First-principles data

With r2SCAN, we obtain for Hf2Co5AlB2 (P4/mbm) a 5d-projected electron count per Hf site in the occupied bands of 3.1, a band center ε_5d − E$_{F}$ of occupied Hf states of -3.38 eV, a 3d-projected electron count per Co site in the occupied bands of 7.9, a band center ε_3d − E$_{F}$ of occupied Co states of -2.40 eV, a 3p-projected electron count per Al site in the occupied bands of 2.5 and a band center ε_3p − E$_{F}$ of occupied Al states of -3.72 eV. With v2-sregTM, we obtain for PbBi$_{2}$HfO$_{6}$ (R3, rhombohedral) a conduction-band effective mass of 0.90 m_0. Calculations on NaAgPtF$_{6}$ (P$\bar{3}$1c, trigonal) with r2SCAN yield an electric field gradient (EFG) V$_{zz}$ at fluorine nuclei of 21.3 ×10²¹ V/m² and a F quadrupolar asymmetry parameter η$_{Q}$ of 0.16. Calculations on Ag$_{2}$Cu$_{3}$NiSn$_{2}$ (Pm, monoclinic) with r2SCAN yield a calculated band-gap energy of 0.00 eV. Calculations on C$_{12}$H$_{30}$IN$_{6}$NaO$_{6}$ (R$\bar{3}$, rhombohedral) with HSE06 yield a calculated min. direct gap of 4.96 eV, a calculated E$_{gap}$ with SO coupling of 4.73 eV and a calculated min. direct gap (incl. SOC) of 4.73 eV. With r2SCAN, we obtain for Hf$_{2}$V$_{4}$Zn$_{3}$C$_{3}$ (C2/c, monoclinic) a formation energy from the elements of -0.60 eV/atom. Calculations on TlTbCdCl$_{6}$ (P$\bar{3}$1c, trigonal) with r2SCAN+rVV10 yield an electron effective mass m$_{n}$* (density of states) of 0.80 m_0, a conduction band effective density of states N$_{c}$ at 300 K of 1.8e+19 cm^-3, an energy of the next conduction band above the lowest one of 0.08 eV, a hole effective mass m$_{p}$* of 1.4 m_0, a hole density-of-states effective mass of 2.2 m_0 and a valence band effective density of states N$_{v}$ at 300 K of 8.2e+19 cm^-3. With r2SCAN+rVV10, we obtain for (H$_{5}$O$_{2}$)$_{2}$(SeO$_{4}$) (P$\bar{4}$2$_{1}$c, tetragonal) an electric field gradient (EFG) V$_{zz}$ at selenium nuclei of 0.49 ×10²¹ V/m² and a Se quadrupolar asymmetry parameter η$_{Q}$ of 0.00. Calculations on Cs$_{5}$AtBr$_{4}$ (Immm, orthorhombic) with r2SCAN+rVV10 yield a shortest Cs–Br bond length of 3.59 Å and a shortest Cs–At bond length of 3.69 Å. Calculations on Ti$_{2}$RhIr (Cmcm, orthorhombic) with r2SCAN yield a density of electronic states at ε$_{F}$ of 0.42 per eV per atom. Calculations on CaB$_{2}$HfO$_{6}$ (R$\bar{3}$c, rhombohedral) with r2SCAN yield a lowest q = 0 optical phonon frequency ν$_{opt}$ (minus sign if imaginary) of 48.80 cm⁻¹, a ⟨ε$_{∞}$⟩ of 3.179, a static refractive index n(0) averaged over directions of 1.783 and a birefringence Δn (n$_{e}$ − n$_{o}$) of -0.120. With vdW-DF3-opt2, we obtain for La2SbI2 (P-3m1) an E$_{exf}$ per unit area of 13.75 meV/Å². Experiment gives Bi2Te3 (tetradymite, R-3m) an electron mass of 0.58 m_e (density-of-states). With r2SCAN+rVV10, we obtain for Bi$_{2}$Te$_{3}$ (Pnma, orthorhombic) a conduction-band effective mass of 0.28 m_0. With r2SCAN, we obtain for a-Nb$_{17.6}$Si$_{5.8}$Ti$_{4.9}$Ge$_{2.1}$O$_{69.6}$ (remark: a learned potential made the glass) a static k value of 16.806. Calculations on La$_{2}$IrIn$_{8}$ (P4/mmm, tetragonal) with r2SCAN yield a CIELAB lightness of 84, an a* value of -2, a CIELAB b* (+ yellow, − blue) of 6 and a CIELAB chroma of 6. With r2SCAN, we obtain for FeIrGa (P-62m) a modulus of rigidity of 69.3 GPa, a Young's modulus of 185 GPa, a Poisson's ratio (μ) of 0.34, a crystallographic density D$_{x}$ of 12.6 g/cm³, a bulk modulus of elasticity of 187 GPa and a universal anisotropy index A^U of 0.46. Calculations on NaInSn$_{3}$Ge$_{2}$ (P2$_{1}$2$_{1}$2, orthorhombic) (temperature: 300) with PBEsol yield a c-axis lattice thermal conductivity at 300 K (BTE, PBEsol) of 0.95 W/(m·K). Calculations on Ag2Ti2P2S11 (Pnma) with r2SCAN with spin–orbit coupling yield an energy separation of the spin-split valence bands of 0.00 meV, a valence-band linear Rashba/Dresselhaus spin-splitting coefficient of 0.00 eV Å, a spin splitting Δ$_{CB}$ of 0.00 meV and a spin-splitting parameter α of the conduction band of 0.00 eV Å. With r2SCAN, we obtain for Ti$_{7}$NiC$_{5}$ (Cmcm, orthorhombic) an imaginary dielectric function ε$_{2}$ (interband only) at 3 eV of 16 and an imaginary dielectric function ε$_{2}$ (interband only) at 5 eV of 10. Calculations on Sc$_{2}$PdCuAl$_{4}$ (Amm2, orthorhombic) with LDA yield an average DOS within approximately ±0.4 eV of the Fermi level of 0.388 states/eV per atom. Calculations on n-type conduction in InTa$_{3}$O$_{9}$ (P2$_{1}$/m, monoclinic) with r2SCAN with spin–orbit coupling yield a thermoelectric power at 900 K and a carrier density of 1e+18 cm⁻³ of -674 uV/K, a thermoelectric power at 900 K and a carrier density of 1e+19 cm⁻³ of -476 uV/K, a thermoelectric power at 900 K and a carrier density of 1e+20 cm⁻³ of -284 uV/K and a thermoelectric power at 900 K and a carrier density of 1e+21 cm⁻³ of -120 uV/K. With r2SCAN+rVV10, we obtain for CaLa$_{2}$ScBi$_{4}$ (P2/m, monoclinic) a resistivity × MFP, worst axis of 43.5 ×10⁻¹⁶ Ω m². With PBEsol, we obtain for Tl$_{4}$Ag$_{2}$Hg$_{5}$Te$_{8}$ (P$\bar{1}$, triclinic) a bulk modulus B$_{0}$ of 29 GPa. With r2SCAN+rVV10, we obtain for Ca$_{2}$AgBiSe$_{4}$ (P2/m, monoclinic) a modulus of rigidity of 28.1 GPa, a Young's modulus of 72.8 GPa, a Poisson's ratio (μ) of 0.29, a crystallographic density D$_{x}$ of 5.83 g/cm³, a bulk modulus of elasticity of 58.6 GPa and a universal anisotropy index A^U of 0.42. Calculations on Cu$_{2}$AgZn$_{3}$ (P4/mmm, tetragonal) with r2SCAN yield an electric field gradient (EFG) V$_{zz}$ at copper nuclei of 0.39 ×10²¹ V/m², a Cu quadrupolar asymmetry parameter η$_{Q}$ of 0.00, a magnitude of the Cu quadrupole coupling constant of 2.05 MHz, a highest Cu NQR frequency of 1.03 MHz, an electric field gradient (EFG) V$_{zz}$ at silver nuclei of 1.11 ×10²¹ V/m² and an Ag quadrupolar asymmetry parameter η$_{Q}$ of 0.00. With r2SCAN+rVV10, we obtain for Rb$_{4}$Ba$_{2}$SnP$_{4}$ (Cc, monoclinic) an electric field gradient (EFG) V$_{zz}$ at tin nuclei of -3.42 ×10²¹ V/m² and a Sn quadrupolar asymmetry parameter η$_{Q}$ of 0.72. When HfC (Fm-3m) is measured, the shear modulus is 179 GPa (ceramic, 298 K, self-bonded sintered compact), the Young's modulus is 462 GPa (polycrystal, 298 K, C/Hf 0.967, adjusted to zero porosity), the C11 is 500 GPa, the C12 is 114 GPa (B1 NaCl, 298 K) and the C44 is 180 GPa (B1 NaCl, 298 K). Calculations on B1 HfC with r2SCAN yield an average DOS within approximately ±0.4 eV of the Fermi level of 0.121 states/eV per atom, a G$_{H}$ of 197.4 GPa, a Hill Young's modulus E$_{H}$ of 470.2 GPa, a C11 of 530.9 GPa, a C12 of 114.7 GPa and a C44 of 190.6 GPa. Calculations on Pb4CdTe5 (I4/m) with HSE06 yield a formation energy from the elements of -0.45 eV/atom. With MACE-MPA-0 (machine-learned potential), we obtain for Cd substituting for Cu in 2H delafossite CuAlO$_{2}$ (1 in every 8 substituted) a substitution energy E$_{sub}$ of 0.59 eV. With r2SCAN with spin–orbit coupling, we obtain for SnHgCu$_2$Te$_3$Se (Cm) (remark: The undoped crystal's own electrons and holes change the coefficient by 10 μV/K or more up to 10²⁰ per cm³ at 300 K, up to 10²⁰ at 600 K and up to 10²⁰ at 900 K, and the second set's often at heavier doping and lower temperature too. Those values, of which some even have their sign reversed, hang on the overlap, and on giving electrons and holes the same relaxation time. r2SCAN can close a real gap. HSE06 gives these bands a gap of 0.15 eV) a Seebeck coefficient along the maximum-conductivity direction at zero doping and T = 300 K of 8 uV/K, a Seebeck coefficient along the maximum-conductivity direction at zero doping and T = 600 K of -9 uV/K, a Seebeck coefficient along the maximum-conductivity direction at zero doping and T = 900 K of -21 uV/K, a Seebeck coefficient α without doping (second most conductive axis, T = 300 K) of 2 uV/K, a Seebeck coefficient α without doping (second most conductive axis, T = 600 K) of -16 uV/K and a Seebeck coefficient α without doping (second most conductive axis, T = 900 K) of -29 uV/K. With r2SCAN, we obtain for CaEu$_{2}$TaO$_{6}$ (P2$_{1}$/c, monoclinic) a magnitude of the Ta quadrupole coupling constant of 477 MHz and a highest Ta NQR frequency of 92.8 MHz. With r2SCAN, we obtain for VMnRuRh (F$\bar{4}$3m, cubic) an imaginary dielectric function ε$_{2}$ (interband only) at 0.5 eV of 67, an imaginary dielectric function ε$_{2}$ (interband only) at 0.75 eV of 60, an imaginary dielectric function ε$_{2}$ (interband only) at 1 eV of 46, an imaginary dielectric function ε$_{2}$ (interband only) at 1.25 eV of 41, an imaginary dielectric function ε$_{2}$ (interband only) at 1.5 eV of 50 and an imaginary dielectric function ε$_{2}$ (interband only) at 2 eV of 44.